First-principles data

We ran DFT-r2SCAN on intermetallic HfTiAg [P4/nmm] and found that its nearest neighbours (Ti–Ti) is 2.74 Å, its nearest neighbours (Ag–Ag) is 2.88 Å and its nearest neighbours (Hf–Ag) is 2.91 Å.
When intermetallic SrCaPt<sub>2</sub>Cd [Imm2] is calculated with DFT-HSE06, the lowest optical phonon at the zone centre (negative if imaginary) is 76.94 cm⁻¹.
When intermetallic Sc<sub>2</sub>Zr<sub>2</sub>Ir<sub>3</sub> [R-3m] is calculated with DFT-r2SCAN, the colour CIELAB (L*) is 76, the colour CIELAB (a*) is -1, the colour CIELAB (b*) is 9 and the colour CIELAB (C*) is 10.
We ran DFT-r2SCAN on intermetallic ScTi<sub>5</sub>Ru<sub>6</sub> [Immm] and found that its reflectance (450 nm) is 60 %, its reflectance (550 nm) is 59 %, its reflectance (633 nm) is 59 % and its reflectance (650 nm) is 59 %.
We ran DFT-r2SCAN on ScHf5 [Cm] and found that its electrons per atom (filled shells, Sc 3d) is 1.8, its band centre from the Fermi level (filled shells, Sc 3d) is -1.24 eV, its electrons per atom (filled shells, Hf 5d) is 3.1 and its band centre from the Fermi level (filled shells, Hf 5d) is -1.58 eV.
When intermetallic Ni<sub>2</sub>Ag<sub>3</sub> [I4/mmm] is calculated with rev-vdW-DF2, the density of states within about 0.2 eV of the Fermi level is 0.839 states/eV per atom, the spin polarisation near the Fermi level is -53.66 % and the largest spin moment on one atom is 0.463 μB.
When intermetallic Sc<sub>2</sub>Ni<sub>2</sub>Sn [P4/mbm] is calculated with DFT-r2SCAN, the elastic constant (C11) is 179 GPa, the elastic constant (C12) is 73.8 GPa, the elastic constant (C13) is 93.5 GPa, the elastic constant (C33) is 134 GPa, the elastic constant (C44) is 54.1 GPa and the elastic constant (C66) is 43.7 GPa.
We ran LC-ωPBE on BaCu<sub>2</sub>GeS<sub>4</sub> [P3<sub>1</sub>21] (r2SCAN-optimized structure) and found that its calculated least direct gap is 7.28 eV. In experiments on it, the band gap is 2.47 eV (powder).
When an intermetallic Ti<sub>6</sub>Rh<sub>7</sub>Al<sub>16</sub>(110) slab [Fm-3m] (terminated by TiAl<sub>2</sub> (out of Ti<sub>2</sub>Al<sub>2</sub>) over 2 Al) is calculated with DFT-r2SCAN, the work function is 4.49 eV.
We ran DFT-HSE06 on a neutral Zr vacancy in Zr3TiNb3N8 [R-3m] (30-atom cell) and found that its density of states within about 0.4 eV of the Fermi level is 0.175 states/eV per atom.
We ran r2SCAN+rVV10 on an AgBSe<sub>2</sub>(-111) slab [P-1] (terminated by Ag over Se, from the bulk band edges) and found that its surface ionization energy is 5.38 eV.
We ran DFT-HSE06 on oxygen-site arsenic in glassy Si<sub>40</sub>N<sub>40</sub>O<sub>20</sub> (avg. over sites) (remark: this method missed its lab check in oxides; a learned potential made the glass) and found that its vertical level above valence band (charge +1 to 0) is 3.54 eV, its vertical level below conduction band (charge +1 to 0) is 1.14 eV, its vertical level above valence band (charge 0 to +1) is 0.19 eV, its vertical level below conduction band (charge 0 to +1) is 4.59 eV, its vertical level above valence band (charge 0 to -1) is 3.14 eV and its vertical level below conduction band (charge 0 to -1) is 1.54 eV.
We ran r2SCAN+U on TlFeO3 [Pnma] and found that its density is 8.94 g/cm³ and its energy above competing phases is 30 meV/atom.
When HfSiO4 [I41/amd] is calculated with DFT-PBEsol, the volume is 10.9 Å³ per atom. In experiments on HfSiO4 (I41/amd), the volume is 10.73 Å³/atom (diffraction).
We ran DFT-r2SCAN on intermetallic Pd<sub>8</sub>In<sub>2</sub>Sn [Immm] and found that its permittivity at 633 nm (ε1) is -6.9 and its permittivity at 633 nm (ε2) is 19.
We ran r2SCAN+U+rVV10 on ordered Rb<sub>0.5</sub>Li<sub>0.5</sub>FeCl<sub>4</sub> [C2/m] and found that its electron mass (normal to the bc plane) is 26 m_e, its electron mass (along b) is 36 m_e and its electron mass (along c) is 44 m_e.
We ran DFT-r2SCAN on a Hf<sub>2</sub>TaC<sub>2</sub>N(10-14) slab [P6<sub>3</sub>/mmc] and found that its surface energy is 2.77 J/m².
When Y<sub>4</sub>AsN<sub>3</sub> [Pm-3m] is calculated with DFT-HSE06 (remark: doubtful: the gap is so narrow that the bands may be inverted), the hole mass (harmonic mean over directions) is 0.111 m_e.
We ran DFT-HSE06 on glassy Al<sub>2</sub>O<sub>3</sub>–SiO<sub>2</sub> (37.9 mol% Al<sub>2</sub>O<sub>3</sub>, 62.1 mol% SiO<sub>2</sub>) (remark: a learned potential made the glass) and found that its calculated gap with tail states is 5.444 eV.
When MgAg2Ga3 [Pmc21] is calculated with DFT-r2SCAN, the resistivity times mean free path along worst axis is 14.5 ×10⁻¹⁶ Ω m².
When intermetallic Fe<sub>3</sub>CoSn<sub>8</sub> [P422] is calculated with DFT-HSE06 (remark: doubtful: the cell isn't fully relaxed), the energy of formation is 0.12 eV per atom.
When intermetallic Hf<sub>3</sub>Ga [Cmcm] is calculated with DFT-r2SCAN, the unscreened plasma energy of free electrons is 3.92 eV, the least unscreened plasma energy over polarisations is 2.39 eV, the lowest plasmon is 17.10 eV, the sunlight absorbed by an opaque piece is 44 %, the daylight through a 10 nm film is 22 % and the width of hyperbolic range is 0.00 eV.
When AgRh<sub>2</sub>S<sub>4</sub> (silver rhodium sulfide) [Fd-3m] is calculated with DFT-r2SCAN, the bulk modulus is 108 GPa.
When Na<sub>2</sub>Ga<sub>2</sub>O<sub>2</sub>SSe [Pm] is calculated with MACE-MPA-0 (machine-learned potential), the lowest optical phonon at the zone centre (negative if imaginary) is 72.70 cm⁻¹.
We ran DFT-r2SCAN on intermetallic Co<sub>4</sub>Rh<sub>3</sub>Pt [Fmm2] and found that its net moment is 1.33 μB per atom.
We ran DFT-r2SCAN on Ba3Ni7B2 [R-3m] and found that its mean Bader charge (Ba) is 1.00 e, its mean Bader charge (Ni) is -0.32 e and its mean Bader charge (B) is -0.38 e.
When CaNiC [P42/mmc] (on the lattice of CaNiN) is calculated with DFT-r2SCAN, the net moment is 0.00 μB per atom.
When the (10-10) surface of Au5Sn [R32] (8.8 Å film) is calculated with DFT-PBEsol, the density of states within about 0.2 eV of the Fermi level is 0.292 states/eV per atom.
When C24H24O2S6 [P-1] is calculated with r2SCAN+rVV10, the electron mass (at 3° from a) is 0.92 m_e and the electron mass (at 8° from c) is 8.9 m_e.
We ran r2SCAN+SOC on holes in InOCl [Pmmn] and found that its highest power factor over relaxation time (300 K) is 34 ×10¹⁰ W/(m K² s), its highest power factor over relaxation time (600 K) is 59 ×10¹⁰ W/(m K² s) and its highest power factor over relaxation time (900 K) is 69 ×10¹⁰ W/(m K² s).
We ran r2SCAN+rVV10 on RbGdMgTe<sub>3</sub> (rubidium gadolinium magnesium telluride) [Cmcm] and found that its energy of formation is -1.42 eV per atom.
When intermetallic Pd<sub>3</sub>Cu [Pm-3m] is calculated with DFT-r2SCAN (remark: without LO-TO splitting), the top optical phonon is 229 cm⁻¹.